DFT results

* Ba5Sb4 (Cmce, no. 64): r2SCAN+SOC (remark: The undoped crystal's own electrons and holes change the coefficient by 10 μV/K or more up to 10¹⁹ per cm³ at 600 K and up to 10²⁰ at 900 K, and the second set's often at heavier doping and lower temperature too. Those values hang on the gap, and on giving electrons and holes the same relaxation time. r2SCAN usually makes a gap too narrow. HSE06 gives these bands a gap of 0.69 eV) intrinsic conductivity per unit relaxation time (σ/τ) at room temperature 0.00075 ×10¹⁸ per Ω m s, intrinsic conductivity per unit relaxation time (σ/τ) at T = 600 K 0.15 ×10¹⁸ per Ω m s, intrinsic conductivity per unit relaxation time (σ/τ) at T = 900 K 0.88 ×10¹⁸ per Ω m s
* LuAg4 (I4/m, no. 87): DFT (PBEsol) average volume per atom 18.0 Å^3/atom [measured: volume = 18.50 Å³/atom (diffraction)]
* FeSnRuO6 (P42nm, no. 102): r2SCAN+U density of states at the Fermi energy including spin-orbit interaction 0.03 per eV per atom
* Hf3S4Te2 (P3m1, no. 156): r2SCAN+D3(BJ) average volume per atom 25.0 Å^3/atom
* α-EuB3O6: r2SCAN meta-GGA hull distance 19 meV atom⁻¹, cohesive energy 6.57 eV/atom, density ρ 4.64 g cm⁻³
* HfSn2S3Se3 (R3, no. 146), using the TiSn2S3Se3 cell parameters: r2SCAN+D3(BJ) (remark: without LO-TO splitting) maximum zone-center phonon frequency (no LO-TO splitting) 326 1/cm
* YGa2 (P6/mmm, no. 191): r2SCAN meta-GGA number of electrons in occupied 4d states per Y atom 2.0, Y 4d-band center vs. EF (occupied states) -2.04 eV, number of electrons in occupied 4s states per Ga atom 0.9, Ga 4s-band center vs. EF (occupied states) -7.31 eV, number of electrons in occupied 4p states per Ga atom 2.4, Ga 4p-band center vs. EF (occupied states) -2.89 eV
* TiPtGa (P63/mmc), Zr substituting for Ti, 1 in 12: r2SCAN meta-GGA substitution energy E_sub -0.20 eV